{"compound": "MgS0.9375Se0.0625/Hg0.3125Zn0.6875Se (substrate: InP(001))", "method": "HSE06 + SOC", "conduction band offset of Hg0.3125Zn0.6875Se with respect to MgS0.9375Se0.0625 [eV]": -1.47, "valence band offset of MgS0.9375Se0.0625 with respect to Hg0.3125Zn0.6875Se [eV]": -1.43, "computed energy gap of MgS0.9375Se0.0625 [eV]": 4.12, "computed energy gap of Hg0.3125Zn0.6875Se [eV]": 1.21}
{"compound": "C", "space_group": "Fd-3m", "system": "B migration by the vacancy mechanism, diamond-cubic, on C's site, paired with a vacancy of C, charge -1, unpaired electrons: 2", "method": "HSE06", "migration barrier in all three dimensions [eV]": 4.46, "max. E_TS over solute jumps [eV]": 1.75}
{"compound": "La2Cu3Zn4Ga", "space_group": "#115", "method": "r2SCAN", "stiffness matrix element C11 [GPa]": 127, "stiffness matrix element C12 [GPa]": 39.8, "stiffness matrix element C13 [GPa]": 80.2, "stiffness matrix element C33 [GPa]": 91.9, "stiffness matrix element C44 [GPa]": 21.4, "stiffness matrix element C66 [GPa]": -0.2}
{"compound": "MnF2", "space_group": "#62", "method": "r2SCAN+U", "modulus of rigidity (G) [GPa]": 36, "Young's modulus (Y) [GPa]": 98, "measured": "MnF2 (P42/mnm): shear modulus 30 GPa (single crystal, Voigt-Reuss-Hill average of measured single-crystal constants)"}
{"compound": "ordered InSe0.75S0.25", "space_group": "#31", "method": "r2SCAN+rVV10", "heat of formation [eV atom⁻¹]": -0.52}
{"compound": "Fe6CoRh5", "space_group": "#71", "system": "double counting: fixed, bands: r2scan, kelvin: 600", "method": "r2SCAN+DMFT at 600 K with a fixed double counting", "magnetic-ion share of the DMFT DOS at the gap edge where that share is smaller (0 if gapless or if a wide band sets the gap) [%]": 0.00, "site-averaged persistent magnetic moment μ_Fe in DMFT [Bohr magnetons]": 2.72}
{"compound": "PbHfO3", "space_group": "#99", "method": "LDA", "cell volume per atom [A^3/atom]": 13.7, "measured": "PbHfO3 (Pbam): volume 13.97 Å³/atom (diffraction)"}
{"compound": "La3Mg2Ag", "space_group": "#123", "method": "r2SCAN", "average Bader charge of La [e]": 0.86, "average Bader charge of Mg [e]": -0.56, "average Bader charge of Ag [e]": -1.44}